glassy silicon lanthanum oxynitride (La/(Si+La) = 0.22, N/(N+O) = 0.12)
functional: DFT-HSE06
remark: a learned potential made the glass
calculated bandgap with tail states: 4.908 eV

Yb3Pt2Ga9 (space group Immm)
functional: DFT-r2SCAN
Re εr at 633 nm wavelength: 0.16
imaginary permittivity ε″ at 633 nm: 28

MgCrF6 (space group No. 148)
functional: PET-OMat-S (machine-learned potential)
lowest zone-center optical phonon frequency (negative if imaginary): 92.68 cm^-1

Cd4Te3Se (space group R3m), Cd vacancy, site 3a at 0 0 0.49
functional: r²SCAN+rVV10 with HSE06 band edges
charge-state transition level (-/0) referenced to the VBM: 0.31 eV
charge-state transition level (-/0) under the CBM: 0.88 eV
charge-state transition level (2-/-) referenced to the VBM: 0.47 eV
charge-state transition level (2-/-) under the CBM: 0.72 eV

RbFeS2 (space group No. 71)
functional: r²SCAN+rVV10
hole effective mass along b: 0.69 m_0
m*h,a: 1.0 m_0
hole effective mass along c: 8.9 m_0

SrBi5O9 (space group No. 1)
functional: r²SCAN+rVV10
G: 23.1 GPa
Young modulus: 60.9 GPa
Poisson ratio (ν): 0.32
mass per unit volume: 8.33 g/cm³
bulk modulus (K): 52.4 GPa
universal anisotropy factor AU: 0.66

Cs3Ca2H7 (space group No. 139)
functional: DFT-r2SCAN
main component Vzz of the EFG tensor at Ca: -0.49 ×10²¹ V/m²
Ca quadrupolar asymmetry parameter ηQ: 0.00
magnitude of CQ(Ca): 0.479 MHz
highest pure quadrupole resonance frequency of calcium: 0.103 MHz

La2RhIr3 (space group R-3m)
functional: DFT-r2SCAN
lanthanum 5d density of states at the Fermi energy per eV per lanthanum atom: 0.17
lanthanum 4f density of states at the Fermi energy per eV per lanthanum atom: 0.027
rhodium 4d density of states at the Fermi energy per eV per rhodium atom: 0.31
iridium 5d density of states at the Fermi energy per eV per iridium atom: 0.44

Ac2H4Te (space group No. 166)
functional: DFT-r2SCAN
minimum Ac–H interatomic distance: 2.49 Å
minimum H–Te interatomic distance: 3.38 Å

Cs4Rb3TlI8 (space group No. 166)
functional: r²SCAN+rVV10
energy above the hull (EAH): 29 meV/atom
energy of cohesion: 2.83 eV/atom
mass per unit volume: 4.05 g/cm³
formation energy E_f calculated with spin–orbit coupling (SOC): -1.582 eV/atom

glassy Sb0.52Te0.48
functional: r²SCAN+rVV10
remark: a learned potential made the glass
mass density ρm: 5.992 g/cm³
Young modulus: 23.628 GPa
average coordination number Z: 2.787
average bond distance: 2.909 Å
formation energy per atom: 0.030 eV/atom

L12 FePt3, biaxially strained by +1.6% in the (001) plane
functional: PBEsol+DMFT
remark: not the ground state
largest local d moment surviving at long times in the paramagnet: 2.930 μB
instantaneous d-shell moment (maximum over sites): 3.064 μB

BeB2CN4 (space group No. 121), temperature: 300, grain: 20
functional: DFT-HSE06
HSE06 lattice thermal conductivity κ_lat in the c direction at 300 K from the phonon Boltzmann equation: 625.14 W m-1 K-1

CaNiRh (space group No. 74)
functional: DFT-r2SCAN
remark: metallic, and in good metals electrons carry most of the heat
electronic contribution to the thermal conductivity at 300 K (Wiedemann–Franz law): 40 W m-1 K-1
bulk/shear modulus ratio: 2.15
longitudinal speed of sound: 5.19 km/s
sound velocity vT (shear mode): 2.78 km/s
average acoustic velocity: 3.11 km/s
θ_Debye: 365 K
minimum lattice thermal conductivity: 0.93 W m-1 K-1

CoCrS3 (space group No. 11)
functional: DFT-r2SCAN
average atomic basin volume of cobalt from Bader analysis: 9.2 Å³
average atomic basin volume of chromium from Bader analysis: 9.6 Å³
average atomic basin volume of sulfur from Bader analysis: 20.9 Å³

Sc2S2Te (space group Immm)
functional: DFT-PBEsol
lowest zone-center optical phonon frequency (negative if imaginary): 48.97 cm^-1

NaLa5Si12O2N20 (space group No. 75)
functional: an estimate of Ce³⁺'s light (r²SCAN+U ΔSCF and a learned potential's force constants)
estimated Ce³⁺ Stokes shift: 0.43 eV
predicted full width at half maximum of each of the two Ce³⁺ emission sub-bands at 300 K: 279 meV

AlInN2 (010) [wurtzite (10-10)]/AlGaN2 (100) [wurtzite (11-20)]
functional: r²SCAN+rVV10
work of separation: 1.84 J m-2
minimum interfacial distance: 1.60 Å
interfacial dipole shift: 0.11 eV

ordered Ba0.25Ca0.75Si2 (space group No. 155)
functional: DFT (LDA)
ΔEf: -0.4 eV/atom

Na2LiTaS4 (space group No. 111)
functional: r²SCAN+rVV10
minimum Ta–S interatomic distance: 2.28 Å
minimum Li–S interatomic distance: 2.48 Å
minimum Na–S interatomic distance: 2.82 Å

SrTh(BO3)2 (space group No. 31), (0 1 0) slab, against: GaN
functional: HSE06, as a correction to r²SCAN
remark: about 2.1 eV more on a face of like energy
surface IP (HSE06): 4.23 eV
surface EA (HSE06): -2.37 eV

zirconium nitride/AlGaN2 (10-10)
functional: r²SCAN with HSE06 band edges
remark: this method failed its lab check
Ec − EF at the interface: 1.35 eV
EF − Ev at the interface: 2.83 eV

ordered Mg0.25Zn0.75O (space group No. 166), under an applied pressure of 8 GPa
functional: PET-OMat-S (machine-learned potential)
direction-averaged lattice contribution to the thermal conductivity at 300 K: 6.389 W m-1 K-1
phonon thermal conductivity perpendicular to the c-axis at 300 K: 7.130 W m-1 K-1
lattice contribution to the c-axis thermal conductivity at 300 K: 4.908 W m-1 K-1
mean κ_lat of the monoisotopic crystal at T = 300 K: 6.492 W m-1 K-1

magnesium oxide (100)/Cu2HgSiTe4 (001)
functional: r²SCAN+rVV10
work of separation: 0.551 J m-2
minimum interfacial distance: 2.02 Å
interfacial dipole shift: -1.15 eV